Simulation summary

compound	space group	system	theory	remark	calculated electronic band gap [eV]	lab value
NaMnUSe4	Imma	-	r²SCAN+rVV10	-	0.00	-
monoclinic Rb₂BaSrBr₆	P2₁/c	-	r²SCAN+rVV10	-	5.16	-
tetragonal Ba₂HfO₄	I4/mmm	-	an optimally tuned hybrid with spin-orbit coupling	-	5.51	-
tetragonal Ca₂MgPd₃As₄	P4̄m2	-	HSE06	-	0.00	-
CsAgSnTe3	C2/c	-	HSE06	-	0.74	-
orthorhombic Cs₂NiAs₂	Cmcm	-	r2SCAN	-	0.61	-
tetragonal AgBF₅	P4/n	-	HSEsol	-	0.00	-
tetragonal MgBeGe₂As₄	I4̄	-	HSE06	-	1.28	-
trigonal Cr₄Ge₂CN	P3̄m1	-	r2SCAN	-	0.00	-
cubic TiNiRhSn	F4̄3m	-	r2SCAN	-	0.00	-
triclinic SeICl	P1	-	GW (G0W0@HSE06)	-	2.65	-
hexagonal Pr₃NbO₄Cl₆	P6₃/m	-	HSE06	4f levels left out	4.48	-
trigonal InGa₅AsP₅	P3m1	-	r²SCAN0	-	2.14	-
monoclinic Au₆Al₂Ge	C2/m	-	r2SCAN	-	0.00	-
Ge3AsP2	C2/m	-	HSE06	-	1.40	-
Ta2W2Ru	Fmmm	-	r²SCAN+D3(BJ)-ATM	-	0.00	-
orthorhombic AgPSe	Pnma	-	r²SCAN+rVV10	-	0.00	-
Cu2GaTe2Se	Cc	-	HSE06	-	0.00	-
cubic Fr₂TlCuF₆	Fm3̄m	-	HSE06	-	2.03	-
tetragonal PaCoPN	P4/nmm	-	HSE06	-	0.00	-
ZrNiSi	Pnma	-	HSE06	-	0.00	-
tetragonal Y₃PdZn₂	P4/mmm	-	optB88-vdW	-	0.00	-
orthorhombic HfZrGe₂Sb₂	Imma	-	PBEsol	-	0.00	-
monoclinic Na₂Si₇As₆	C2/m	-	HSE06	-	1.29	-
Pd₂Ni	-	(001)-oriented film, thickness ≈ 12 Å, indexed as {110} in the underlying cubic cell, Pt substituted for the outermost Pd	mBEEF	-	0.00	-
SbI5Cl6	P-1	-	r²SCAN+rVV10	-	1.15	-
tetragonal LaYZn₂As₂O₂	P4mm	1/1 SL	DD-r²SCANH	-	1.67	-
chalcopyrite CdGeP₂	-	under uniaxial strain of -1.5% in the [001] direction, other dimensions fixed	HSE06	-	1.76	unstrained CdGeP2 (chalcopyrite, I-42d): band gap 1.8 eV (298 K)
monoclinic C₈H₁₀Cl₂O₄Pb₂	P2₁/c	-	HSE06	-	4.94	-
SbAsTe3	Pm	Pm order with 50% unlike pairs	HSE06	-	0.36	-
KTaO3	Pm-3m	-	an optimally tuned hybrid with spin-orbit coupling	-	3.94	band gap 3.55 eV (295 K, spectroscopic ellipsometry)
tetragonal Sr₂ZnSn₂OS₆	P4̄2₁m	geometry: r2SCAN	DD-RSH-CAM with spin-orbit coupling	-	3.96	band gap 3.52 eV (tetragonal)